- VO2 (C2/m, nanostructure, 338.15 K): Latent heat absorbed per mole of VO2 when the M2 phase (C2/m; not VO2(B)) turns into rutile at 65 °C. The M1 phase (P21/c) absorbs 1020 cal/mol on turning into rutile, so M1 lies lower in enthalpy than M2 by the difference between the two: value (measured) 710 cal/mol
- Co (Fm-3m): Enthalpy released when cobalt transforms from fcc to hcp on cooling through the martensitic transition (magnitude; hcp lies below fcc), average for single crystals: value (measured) 84 cal/mol